| Formula | Symmetry | Case | Theory | Volume [Å3/atom] | expt. |
|---|---|---|---|---|---|
| Cl6NbNi | P312, #149 | - | r2SCAN+U | 26.0 | - |
| CsCl-type CsBr | Pm-3m | at 4 GPa | DFT (PBE) | 34.6 | - |
| CuGa | P3m1, #156 | - | DFT (PBEsol) | 13.8 | - |
| Fe3LiMn3P4 | P-6m2, #187 | - | r2SCAN meta-GGA | 11.9 | - |
| Au3NaS2 | P-3m1, #164 | - | r2SCAN+rVV10 | 24.2 | - |
| C3TiV2 | P-3m1, #164 | - | r2SCAN meta-GGA | 9.3 | - |
| AsSbTh | I4/mmm, #139 | - | r2SCAN meta-GGA | 26.9 | - |
| 1T-titanium diselenide | - | - | r2SCAN+rVV10 | 22.1 | volume = 21.80 Å³/atom (diffraction) |
| HfIn2MgO6 | P-3m1, #164 | ε_[11-20] = +0.75%, uniaxial | r2SCAN meta-GGA | 12.7 | - |
| GaAlPSe | R-3m | - | optB86b-vdW | 22.8 | - |
| Pt2Ta | Immm, #71 | - | r2SCAN+rVV10 | 15.6 | Pt2Ta (Cmcm): volume = 15.90 Å³/atom (diffraction) |
| Nowotny–Juza lithium zinc nitride | - | at a pressure of 15 GPa | PET-MAD-S 1.6 (machine-learned potential) | 8.7 | LiZnN (F-43m) at ambient pressure: volume = 9.67 Å³/atom (diffraction) |
| Mg3CdS4 | P-43m | - | r2SCAN meta-GGA | 23.3 | - |
| BaCdHSb | Pmn2_1, #31 | - | r2SCAN meta-GGA | 26.1 | - |
| Rb2NiVS4 | Fddd | - | r2SCAN+rVV10 | 25.6 | - |
| Mg2O3Zn | I4/mmm, #139 | under biaxial strain of +1.5% in the (001) plane | PET-OMat-S (machine-learned potential) | 10.0 | - |